Values from experiment

Task: give the experimental result for C5H11O2N (P21/c, Z = 4, 100 K, diffraction).
Answer: unit cell volume 667.9 Å³

Task: give the experimental result for Ba2NdMoO6 (Fm-3m, 40 atoms per cell, diffraction).
Answer: unit cell volume 618 Å³

Q: What unit cell volume has been measured for UO2 (Fm-3m, 12 atoms per cell, 294 K)?
A: 163.7 Å³.

Q: What unit cell volume has been measured for NiSe2 (pyrite, Pa-3, 12 atoms per cell)?
A: 211.8 Å³.